Computed values

r2SCAN meta-GGA gives a neutral oxygen vacancy (V_O) in double perovskite Sr2GdRuO6 (O-rich) a defect formation energy of 4.13 eV.
r2SCAN meta-GGA gives TaPd4Cu (C2/m) an imaginary dielectric function ε2 (interband only) at 0.5 eV of 35, an imaginary dielectric function ε2 (interband only) at 0.75 eV of 32, an imaginary dielectric function ε2 (interband only) at 1 eV of 31, an imaginary dielectric function ε2 (interband only) at 1.25 eV of 28, an imaginary dielectric function ε2 (interband only) at 1.5 eV of 29 and an imaginary dielectric function ε2 (interband only) at 2 eV of 29.
r2SCAN meta-GGA predicts that the 119Sn Mössbauer effect in Ti2VSn (Ama2) has a Sn IS vs. CaSnO3 or SnO2 of 1.48 mm/s, a ΔEQ(Sn) of -0.22 mm/s, a Vzz at the Sn nucleus of 2.67 ×10²¹ V/m² and a ηQ(Sn) of 0.05.
r2SCAN meta-GGA gives Zr4MnGa3 (Pmm2) a formation enthalpy of -0.53 eV atom⁻¹.
GW (G₀W₀@PBE) gives Bi2Se2Te (R3m) (+3% biaxial strain in the (0001) plane) a calculated direct gap Eg,dir of 0.421 eV. In the lab, unstrained Bi2Se2Te (alloy, R-3m) shows a band gap of 0.25 eV (ARPES at 10-80 K).
r2SCAN meta-GGA gives YCuSe2 (P3m1) a ν of the strongest IR band of 163 cm⁻¹, a highest infrared intensity among the vibrational modes of 498 km/mol, a sum of IR intensities of 941 km/mol and a highest infrared-active longitudinal optical mode frequency of 246 cm⁻¹.
r2SCAN with HSE06 band edges gives Sc5Si3 on Si(001), with segregated Sb (remark: this method failed its lab check) a ΦBn of 0.22 eV and a ΦBp of 0.89 eV.
HSE06 hybrid DFT gives MgZnGeO4 (Cm) (on the lattice of MgZnHfO4) (remark: doubtful: a control may not isolate what it is meant to, or may not be quite as described) a calculated Eg of 2.90 eV.
r2SCAN+rVV10 gives Tl4H4Te2O10·10H2O (P-1) a calculated Eg of 3.69 eV.
r2SCAN with HSE06 band edges predicts that Ti3Cu on top of a-HfO2 (remark: a learned potential made the glass; doubtful) has a ΦBp of 4.33 eV.
r2SCAN+rVV10 predicts that cubic GaAs(111)A covered by rhombohedral Sb2TeSe2(0001), fit 2 has a separation work of 0.428 J m-2 and a minimum interfacial distance of 3.08 angstrom.
r2SCAN+rVV10 gives FrYPo2 (P6_3/mmc) a DOS effective mass md* of the conduction band of 1.2 m₀, a Nc at 300 K of 3.3e+19 per cm³, a spacing of the two lowest CBs of 0.17 eV, an effective mass of holes of 0.58 m₀, a density-of-states mass md* for holes of 2.3 m₀ and a valence-band effective DOS at 300 K of 8.8e+19 per cm³.
r2SCAN shifted to the HSE06 gap predicts that EuClF (P4/nmm) has a direct absorption onset at α = 1 μm⁻¹ of 3.59 eV, a calculated absorption onset energy minus bandgap of 0.53 eV, a direct absorption onset at α = 10 μm⁻¹ of 3.83 eV, a direct-transition absorption coefficient α(589 nm) of 0.00 per μm and a limiting efficiency of a 0.5-micrometre-thick solar cell based on the direct absorption spectrum of 1.2 %.
r2SCAN meta-GGA predicts that BaTh(PO4)2 (C2/c) (at 600 K) has a lattice thermal conductivity of 0.94 W/(m·K), a lattice thermal conductivity κl in the absence of isotopic disorder of 0.95 W/(m·K), a polycrystalline lattice thermal conductivity (100 nm grain size) of 0.90 W/(m·K), a thermal diffusivity of the lattice of 0.35 mm²/s, a volumetric heat capacity at constant volume of 2.67 MJ/(m³ K) and a heat-capacity-weighted anharmonic linewidth-to-frequency ratio in percent of 5.8.
r2SCAN meta-GGA predicts that a (010)-oriented surface of CaLaTi2O6 (Pmn2_1) (terminated by 2 O, with La beneath) has a change in distance of the outermost O atoms from the slab midplane on relaxation of -0.24 angstrom.
r2SCAN meta-GGA gives Ni5CuGe2 (Pbam) a nearest-neighbour Ni–Ge distance of 2.46 angstrom and a nearest-neighbour Ni–Cu distance of 2.47 angstrom.
GGA-PBEsol gives AlB2-type CrB2 (+3% biaxial strain in the (0001) plane, other dimensions held) an atomic orbital magnetic moment (most magnetic element) of -0.023 μ_B, an E(ε) − E(0) of 29.79 meV per atom and a mean biaxial stress (tension positive) of 20.32 GPa.
r2SCAN+rVV10 with HSE06 band edges predicts that the hexagonal InGaO3(11-20)/rock-salt MgO(100) heterojunction has an Ev(InGaO3) - Ev(MgO) of -0.235 eV and an Ec(InGaO3) - Ec(MgO) of -3.63 eV.
MS-PBEl gives RbNa2SbO4 (I-42m) a calculated Eg of 3.32 eV.
r2SCAN meta-GGA gives a (0001)-oriented surface of BiScMoO6 (P-31c) (terminated by a half-occupied layer of Bi, with 3 O beneath) an isotropic surface stress f (tensile positive) of -1.4 N/m.
r2SCAN meta-GGA gives Sc3GeTe2 (Fddd) a plasma frequency ωp of 2.92 eV, a Fermi velocity vF (rms) of 4.33 ×10⁵ m/s, a figure of merit ρ0λ of 26.2 ×10⁻¹⁶ Ω m², a lowest plasma frequency ωp of 2.84 eV, a ħω_p (max) of 2.98 eV and a ρ0λ along the best axis of 24.7 ×10⁻¹⁶ Ω m².
r2SCAN meta-GGA predicts that Sr2Ru2Ga2C (C2/m) has a 4d-projected local density of states at the Fermi level per eV per strontium atom of 0.51, a 4d-projected local density of states at the Fermi level per eV per ruthenium atom of 0.77, a 4s-projected local density of states at the Fermi level per eV per gallium atom of 0.057, a 4p-projected local density of states at the Fermi level per eV per gallium atom of 0.54 and a 2p-projected local density of states at the Fermi level per eV per carbon atom of 0.23.
r2SCAN meta-GGA gives Na2ZnGeO4 (Pc) (at 600 K) a phonon frequency at 50% of cumulative κ_lat (grain size 100 nm) of 60 cm⁻¹ and a phonon frequency at 90% of cumulative κ_lat (grain size 100 nm) of 171 cm⁻¹.
r2SCAN+D3(BJ) gives a sheet of Sn3ZnO4 (Amm2) (3 layers) a cleaving energy of 0.46 J m-2.
r2SCAN meta-GGA predicts that YAl (Pm-3m) has a calculated density of 4.112 g/cm³, a mean NN distance of 3.121 angstrom, an a-axis lattice constant of 3.604 angstrom and a ⟨d⟩ from the Al site to its 8 NNs of 3.121 angstrom. Experiment gives YAl (Pm-3m) a = 3.754 Å (CsCl type, 298 K). Experiment gives YAl (Cmcm) a density of 3.921 g/cm³ (X-ray density).
r2SCAN+U predicts that TaV(PO4)3 (R3c) has an average atomic basin volume of tantalum from Bader analysis of 8.8 Å3, an average atomic basin volume of vanadium from Bader analysis of 6.7 Å3, an average atomic basin volume of phosphorus from Bader analysis of 2.8 Å3 and an average atomic basin volume of oxygen from Bader analysis of 16.1 Å3.
r2SCAN+rVV10 predicts that HgNO2 (P21/c) has a magnetic moment of 0.00 μB/atom.
r2SCAN+rVV10 predicts that a freestanding sheet of Sb2STe2 (R-3m) (2 layers) has a CBM effective mass of 0.10 m₀.
r2SCAN+U predicts that MnAsO4 (Pnma) (remark: Some of its fitted couplings may be false, so none of these values can be relied on) has an average on-site plus induced spin moment μs per Mn of 4 μ_B.
r2SCAN meta-GGA predicts that HfPd6Sn (P4/mmm) has a formation enthalpy of -0.70 eV atom⁻¹.
rev-vdW-DF2 predicts that r-BN (R3m) (-3% uniaxial strain along [11-20]) has a lowest zone-centre optic mode frequency (negative when imaginary) of 734.3 cm⁻¹.
r2SCAN+rVV10 gives tetragonal Cu2HgGeS4(001) covered by orthorhombic BaAu2P4(001) a minimum interfacial distance of 2.24 angstrom.